Calculated properties

AcAs3Ba3 in R3c, rhombohedral by r2SCAN+rVV10 → formation energy per atom -1.51 eV/atom
AsBi2SeTh2 in P4mm, tetragonal by GGA-PBEsol → density 10.58 g/cm³, DOS(E_F) 0.26 per eV per atom
CoOs3As8 in P2/m by r²SCAN → formation energy per atom -0.27 eV/atom
rhombohedral Al4C3, +1.5% strain applied along the [0001] axis by GGA-PBEsol → cell length a 3.333 Å, c-axis lattice parameter 25.36 Å, density 2.940 g/cm³, mean nearest-neighbour distance 1.978 Å, minimum distance from Al to its nearest neighbors 1.941 Å, longest Al–X distance (X = first-shell neighbor) 2.202 Å [lab value: unstrained Al4C3 (9R, R-3m): a = 3.33, c = 24.89 Å (X-ray diffraction); unstrained Al4C3 (hexagonal, R-3m): density = 2.99 g/cm³]
Sr4Mn3O8Cl2 in I4/mmm by r²SCAN → highest magnetic moment on any atom 3.07 μB, magnetization 0.00 T, energy of the lowest non-ferromagnetic order relative to the ferromagnetic state -14 meV per magnetic atom
BaHgS2 in Pmc21 by GGA-PBE → density 5.77 g/cm³, decomposition energy ΔE_d (compound minus competing phases) -35 meV per atom, cohesion energy 3.24 eV/atom [lab value: density = 5.92 g/cm³ (measured density)]
ordered Cd0.8Zn0.2Te in Cm, monoclinic by GGA-PBEsol → calculated width of the largest electronic gap close to E_F 0.632 eV, calculated energy separation between the highest filled and lowest empty states 0.632 eV [lab value: Cd0.8Zn0.2Te (alloy, F-43m): band gap = 1.57 eV (300 K, optical transmission cut-on)]
CuTa2V3 in P63/mmc, hexagonal by r²SCAN → formation energy per atom -0.04 eV/atom
Ca3P4Y5 in R-3m, rhombohedral by r²SCAN → formation energy per atom -1.23 eV/atom
Ta2CuAl in P4/mmm by PET-OMat-S (machine-learned potential) → volume 15.9 Å3/atom
N2NaSb in R-3m, rhombohedral by PBE0@PBE → calculated electronic band gap 3.42 eV
B1 CaTe, P = 2 GPa by GW (G₀W₀@PBE) → calculated direct band gap 3.854 eV
TaVN in P3m1, on the lattice of TaVC by GGA-PBEsol → mean nearest-neighbour distance 2.064 Å, average N-site bond length (6 nearest neighbors) 2.087 Å
Br2Cr in C2/m, monoclinic by r²SCAN → density 4.13 g/cm³, decomposition energy ΔE_d (compound minus competing phases) -45 meV per atom, cohesion energy 3.06 eV/atom [lab value: density = 4.236 g/cm³ (monoclinic, 298 K), cohesive energy = 3.18 eV per atom (heats of formation)]
rhombohedral GeTe, ε_biax = +2% in the (0001) plane, all other strains zero by GGA-PBEsol → strain energy 7.840 meV per atom, average in-plane stress (tensile positive) 2.269 GPa
Hg2I6Mn in P42/nmc, tetragonal by r2SCAN+U+rVV10 → net magnetization 0.00 μB/atom